Calculated properties

With DFT-r2SCAN, we obtain for La6BO6N3 (#63) (remark: has imaginary modes; without LO-TO splitting) a maximum zone-center phonon frequency (no LO-TO splitting) of 1114 1/cm.
With PBE0, we obtain for a P atom occupying a Si lattice site paired with a C atom occupying a Si lattice site (PSi–CSi) in alpha-quartz SiO2 an E_bind (C_Si[0] + P_Si[+] → (C_Si-P_Si)[+], energy released on pairing) of 0.40 eV.
With DFT-HSE06, we obtain for La3CoO6 (Cmc21) a theoretical min. direct gap of 3.32 eV.
With DFT-r2SCAN, we obtain for LaNbO4 (#125) (remark: without LO-TO splitting) a maximum zone-center phonon frequency (no LO-TO splitting) of 787 1/cm. Measurements on LaNbO4 (monoclinic fergusonite, C2/c) find a highest zone-centre phonon of 803.4 cm⁻¹ (powder, 300 K, Raman spectroscopy).